Calculated properties

GaSb with 46% GaAs, doped with 10^19.62 cm⁻³ Be, grown at 700 °C with anion share 0.59 | r2SCAN | log10 of the solubility limit in cm⁻³ 20.54 | chemical potential excess over saturation -0.475 eV
Al3Mo (Pm-3m, #221) | PBEsol | DOS within ~0.2 eV of EF 0.782 states/eV per atom | average vF 3.903 10⁵ m/s | spin polarisation near the Fermi level 37.86 % | maximum local spin moment 0.600 Bohr magnetons | directionally averaged bare plasma frequency 5.615 eV | ρ0λ averaged over transport directions 8.290 10⁻¹⁶ Ω m²
SnCu2Ag (P-6m2, #187) | r2SCAN+D3(BJ)-ATM | DOS within ~0.2 eV of EF 0.395 states/eV per atom | average vF 9.878 10⁵ m/s
BiI3-type arsenous iodide | r2SCAN+D4 | mean atomic volume 39.7 Å³/atom; vs lab value: volume = 40.19 Å³/atom (diffraction)
Tl2HgTiSe4 (I-42m) | r2SCAN with spin-orbit coupling | VB-edge spin splitting Δv from r2SCAN 0.000 meV | spin splitting at the bottom of the conduction band with the r2SCAN meta-GGA 25 meV | Rashba parameter at the conduction band minimum (r2SCAN) 0.37 eV Å | fraction of the CBM spin texture along a single axis (r2SCAN) 50 % | overall weight of one spin axis in the CB-edge spin texture with the r2SCAN meta-GGA 50 %
Al2OsCo (P4/mmm, #123) | LDA | mean atomic volume 12.2 Å³/atom
Mg2LiGe (Fm-3m, #225) | r2SCAN | density ρ 2.86 g/cc | energy above the convex hull of competing phases 196 meV/atom | cohesive energy (E_coh) 2.35 eV per atom | DOS(EF) 0.49 per eV per atom
BaAlGeH (P3m1), temperature: 300, bands: hse06, carriers: holes, doping: 19 | strained cells' levels (r2SCAN, without spin-orbit coupling) | deformation potential constant for holes 2.6 eV
BiPtSe (P213) | r2SCAN | solar absorptivity of a planar surface 48 % | light transmittance τv of a layer of thickness 200 nm under daylight illumination 0.0 %
MnP-type rhodium monogermanide, (100) surface, 11.4 Å film | PBE | γ_surf 1.88 J m-2
BaCuInSe3 (Cmcm), gap: HSE06, wavelength: 589, thickness: 500 | r2SCAN with independent particles and HSE06's gap, at long wavelengths | zero-frequency IPA refractive index n(0) 2.95 | zero-frequency birefringence at the independent-particle level 0.047
W2NaO6 (P4/mmm, #123) | r2SCAN | ΔEf -2.34 eV per atom
MnAgCl3 (R3c, #161), element: Mn | PBEsol+U+V (U and V by linear response) | largest magnetic moment on any atom calculated with PBEsol+U+V 4.48 Bohr magnetons
body-centered cubic columbium | PBE | DOS within ~0.2 eV of EF 1.499 states/eV per atom | average vF 5.679 10⁵ m/s | directionally averaged bare plasma frequency 9.363 eV | ρ0λ averaged over transport directions 3.861 10⁻¹⁶ Ω m²; vs lab value: plasma energy = 7.21 eV (from infrared Drude fit, optical), product of resistivity and mean free path = 3.72 10⁻¹⁶ Ω m² (the material constant of Mayadas et al.)
TaTiZrB6 (P6mm, #183) | r2SCAN | bulk modulus K 271 GPa
TaThN3 (R3c, #161) | r2SCAN | density ρ 11.39 g/cc | cohesive energy (E_coh) 7.35 eV per atom
AlBaSi (P-6m2, #187) | r2SCAN | mean atomic volume 27.9 Å³/atom
Y2CaTe2Se (Immm, #71) | r2SCAN+rVV10 | width of the transparency window above the lowest plasmon 0.00 eV | photon-energy span of the hyperbolic band 0.19 eV | C* 14 | lightness L* 49 | redness (a*) 10 | color coordinate b* 9
pretulite (scandium(III) phosphate) | PBEsol | bulk modulus K 167 GPa
LaLuO3 (P-6m2) | PBEsol | softest optical mode frequency at q = 0 (negative if unstable) 83.31 cm⁻¹ | average high-frequency dielectric constant 3.737 | direction-averaged lattice contribution to the thermal conductivity at room temperature 11.19 W/m·K | basal-plane (⊥ c) lattice thermal conductivity at room temperature 9.306 W/m·K | c-axis phonon thermal conductivity κph at room temperature 14.96 W/m·K | Tr(κL)/3 at room temperature with zero isotopic mass variance 11.20 W/m·K
SbBr2 (P4/nbm, #125) | r2SCAN+D4 | magnetic moment 0.00 μB/atom
BiSn3K3As2 (Cmc2_1, #36) | r2SCAN with spin-orbit coupling | VB-edge spin splitting Δv from r2SCAN 194 meV | r2SCAN share of the spin texture along one axis near the VBM 100 % | r²SCAN-calculated overall uniaxial share of spin polarisation at the valence band edge 98 % | spin splitting at the bottom of the conduction band with the r2SCAN meta-GGA 76 meV
CsGe2SiP3 (Pmc2_1, #26) | r2SCAN+rVV10 | low-frequency dielectric constant 9.0
ZnMnCaP2 (P2_1/m, #11) | r2SCAN | mean atomic volume 19.2 Å³/atom